Computed values

Formula	Symmetry	Case	measured	Theory	Remark	Net magnetic moment [μB/atom]
B4Fe3MnPt	P4_2mc, tetragonal	-	-	r²SCAN	-	0.00
BiCl6KMg	P-31c, trigonal	-	-	r²SCAN+rVV10	-	0.00
DyGa3	R-3m	-	-	r²SCAN	4f moments left out	0.00
CuHfRbS3	Cmcm, orthorhombic	-	-	r²SCAN	-	0.00
Cu7Lu24O48V	P1, triclinic	-	-	r²SCAN+U	the magnetic order is undecided	0.03
L10 AlMn	-	-	-	r²SCAN	-	0.00
Pd5AgP	P4/mmm	-	-	r²SCAN	-	0.00
CoFeNiPt	Pmmm, orthorhombic	-	CoFeNiPt (alloy, Fm-3m): saturation moment per atom 1.452 μB (50 K, isothermal magnetization)	vdW-DF-cx	-	1.38
Mg2MnAs2O8	P-1	-	-	GGA-PBEsol	-	0.38
S2V	P6_3mc, hexagonal	-	-	DFT-LDA	-	0.01
FeNdSi3	Fmm2, orthorhombic	-	-	r²SCAN+SOC	-	0.64
ThPuS4	P4/mmm	-	-	r²SCAN	-	0.00
B2NO5SiY	P-1, triclinic	-	-	r²SCAN	-	0.00
GeNiO3	C2/c, monoclinic	-	-	r²SCAN+U	-	0.00
Ba3CoO5	I4/mcm, tetragonal	-	-	r²SCAN+U	-	0.00
CrH6Li3	C2/m, monoclinic	-	-	DFT-LDA	-	0.30
Ti2Cd3	Fdd2	-	-	GGA-PBEsol	-	0.42
Mn3STe2	Imm2	on the lattice of Zn3STe2	-	r²SCAN	-	2.49
CuMg14O16Zn	Pmmm, orthorhombic	-	-	r²SCAN+U	-	0.00
CaFe2PSi	I4mm, tetragonal	-	-	r²SCAN	-	1.00
GdPdCd	P-62m	-	net moment 2.43 μB/atom (give or take 0.1, in a field of 5 T, at 4.2 K, by magnetisation measurements)	r²SCAN	-	2.50
As7Fe12Zr2	Pm, monoclinic	-	-	r²SCAN	-	0.54
FePdPt4	-	thin (101)-oriented layer, thickness ≈ 11 Å, Au substituted for the outermost Pt	-	r²SCAN	-	0.75
Cs3MoCl6	P-31c	-	-	r²SCAN+U+rVV10	-	0.30
Ti8PdSi2Sb4	I-42m	-	-	r²SCAN	-	0.00
N2Ti3	Pnma, orthorhombic	-	-	r²SCAN	-	0.00
CrFe5Ni	R3m, rhombohedral	-	-	GGA-PBEsol	-	0.75
CoO3Te	Pnma, orthorhombic	-	-	N12	not the ground state	0.60
IrMn2O6	C2/m, monoclinic	-	-	r²SCAN+U	-	0.56
Co2Ga3Hf3	Cmcm, orthorhombic	-	-	r²SCAN	-	0.00
AsBiCs2O6Sr2	P2_1, monoclinic	-	-	r²SCAN	-	0.00
LuSe	P-6m2, hexagonal	-	-	GGA-PBEsol	the magnetic order is undecided	0.33